monoclinic cesium lead mercury chloride CsPbHgCl₅ (#15) / r2SCAN+rVV10 / energy above the convex hull: 77 meV/atom / crystal binding energy relative to isolated atoms: 2.81 eV atom⁻¹ / density: 4.36 g/cm3 / heat of formation with spin-orbit effects included: -1.370 eV atom⁻¹
tetragonal intermetallic CaRh₂Al₂ (#127) / r2SCAN / unscreened free-electron (Drude) plasma energy: 4.50 eV / lowest of the three principal unscreened plasma energies: 4.36 eV / energy of the lowest plasmon mode: 14.75 eV / localised surface plasmon Q factor (−ε1/ε2) for 633 nm light: 0.14 / αs (opaque sample): 48 % / visible light transmission (VLT) through a 10 nm film: 34 %
tetragonal NaBH₄ (#137) / r2SCAN / conduction-band effective mass parallel to the ab plane: 0.47 m0 / conduction-band effective mass along c: 0.92 m0
monoclinic lithium silver sulfide Li₅AgS₃ (#15) / r2SCAN / electric field gradient (EFG) Vzz at silver nuclei: 2.79 ×10²¹ V/m² / EFG asymmetry (Ag): 0.87
Li6Cd5SnSb4 (P1) / HSE06 / calculated minimum direct band gap: 0.91 eV
triclinic TiBrCl₂ (#1) / LDA / magnetic moment: 0.25 μB/atom
triclinic mercury tin bromide Hg₂SnBr₆ (#2) / r2SCAN+rVV10 / ΔEf: -0.60 eV atom⁻¹
monoclinic sodium thallium cobalt fluoride Na₂Tl₂CoF₆ (#12) / r2SCAN+U / magnetic moment: 0.27 μB/atom
CuZn(110) in contact with TiSi(210) / r2SCAN+rVV10 / interfacial cleavage energy: 2.82 J/m^2 / effective work of adhesion min(W_sep, 2γ_metal): 2.82 J/m^2 / angle of contact: 42 ° / film–substrate separation: 1.74 Å
monoclinic Mg₃Si₂As₄ (#15) / r2SCAN shifted to the HSE06 gap / calculated onset energy in excess of the band gap Eg: 0.60 eV / threshold energy for direct absorption of 10 per micrometer: 2.19 eV / coefficient of direct absorption for 589 nm light: 8.0 per μm / ideal PCE at 0.5 μm absorber thickness (direct transitions only): 18.7 %
orthorhombic Nd₄AsTe₃ (#65) / r2SCAN+rVV10 / density: 7.01 g/cm3 / energy above the convex hull of competing phases: 5 meV/atom / electronic density of states at the Fermi level N(EF): 0.43 per eV per atom
tetragonal barium silver arsenide BaAg₂As₂ (#139) / r2SCAN / occupation n_4p per As atom: 4.2 / EF-referenced center of mass of the occupied As 4p partial DOS: -3.33 eV
monoclinic C₁₂H₁₃N₅O₅ (#4) / r2SCAN+rVV10 / average Bader charge of C: 0.64 e / average Bader charge of H: 0.40 e / average Bader charge of O: -1.24 e / average Bader charge of N: -1.33 e
tetragonal SrIr₂GeSi (#107) / r2SCAN / calculated band gap including spin-orbit coupling: 0.00 eV
monoclinic sodium nickel indium oxide Na₂NiInO₄ (#10) / r2SCAN+U / nearest-neighbour bond length d(Ni–O): 1.93 Å / nearest-neighbour bond length d(In–O): 2.13 Å / nearest-neighbour bond length d(Na–O): 2.30 Å
tetragonal calcium lanthanum ruthenium silicide CaLaRu₂Si₂ (#99), Ru-99 Mossbauer data / r2SCAN / δ(Ru) relative to metallic Ru: -0.29 mm/s / ruthenium nuclear quadrupole coupling e²Qq: 0.55 mm/s / electric field gradient (EFG) Vzz at ruthenium nuclei: 7.09 ×10²¹ V/m² / EFG asymmetry (Ru): 0.35
cubic zinc manganese oxide Zn₆MnO₈ (#225) / B3LYP / calculated VBM–CBM gap: 3.73 eV
CdZn7Se8 (F-43m), holes / r2SCAN+SOC / maximum PF/τ at 300 K: 7.0 ×10¹⁰ W/(m K² s) / maximum PF/τ at 600 K: 24 ×10¹⁰ W/(m K² s) / maximum PF/τ at 900 K: 41 ×10¹⁰ W/(m K² s)
orthorhombic intermetallic Sr₂Pd₄Sn₃ (#64), Sn-119 Mossbauer data / r2SCAN / average isomer shift relative to CaSnO₃ or SnO₂: 1.87 mm/s
Ti3Ta2Nb7 (Immm) / r2SCAN / average Bader charge of Ti: 0.91 e / average Bader charge of Ta: -0.58 e / average Bader charge of Nb: -0.22 e
orthorhombic KBePO₄ (#33), N incorporated on the O sublattice (NO), under growth conditions most conducive to the defect, on the 4a site at (0.25, 0.04, 0.23) / r2SCAN with HSE06 band edges / midgap formation energy: 1.92 eV
CoNb4C2S4 (P2/m) / r2SCAN / single-crystal elastic constant C46: -20.3 GPa
chalcopyrite AgAlS₂, at 1.5 GPa / r2SCANh / calculated direct gap Eg,dir: 3.256 eV [observed: AgAlS2 (I-42d) at ambient pressure: band gap = 3.13 eV (single crystal, room-temperature gap)]
monoclinic palladium gold sulfide Pd₄AuS (#15) / r2SCAN / Pd 4d partial density of states at the Fermi level per eV per Pd atom: 0.44 / Au 5d partial density of states at the Fermi level per eV per Au atom: 0.15 / S 3p partial density of states at the Fermi level per eV per S atom: 0.59
trigonal GeRu₂O₆ (#162) / r2SCAN / frequency of the lowest Γ-point optical mode (negative values denote imaginary frequencies): 94.53 cm-1
hexagonal Sc₂TaAs₂N (#194) / r2SCAN+rVV10 / ΔEf: -1.28 eV atom⁻¹
Sc3Pd2Al3 (P-62m) / r2SCAN / average Bader charge of Sc: 1.54 e / average Bader charge of Pd: -1.89 e / average Bader charge of Al: -0.28 e
monoclinic CaPb₂O₂Br₂ (#12) / HSE06 / calculated VBM–CBM gap: 3.39 eV
β-KBiS₂(101̄4) deposited on orthorhombic BaTiO₃(010) / r2SCAN+rVV10 with HSE06 band edges / valence band offset ΔEv (positive if lower in BaTiO₃): 1.87 eV / conduction band offset ΔEc (positive if lower in BaTiO₃): 0.0506 eV
MoSi2-type Ti₂Pd (#139), -3% isotropic strain within the (100) plane / HSE06 / average volume per atom: 15.3 Å³/atom [observed: unstrained Ti2Pd (I4/mmm): volume = 16.00 Å³/atom (diffraction)]
CaLaAuSe3 (Cmcm) / r2SCAN+rVV10 / density-of-states mass of conduction electrons: 0.31 m0 / 300 K effective density of conduction-band states NC: 4.3e+18 per cm³ / energy distance from the lowest conduction band to the next: 0.26 eV / valence-band hole effective mass: 0.99 m0 / hole DOS effective mass: 1.1 m0 / valence band effective density of states Nv at 300 K: 2.9e+19 per cm³
hexagonal intermetallic La₅Sn₃ (#193) / LDA / calculated VBM–CBM gap: 0.00 eV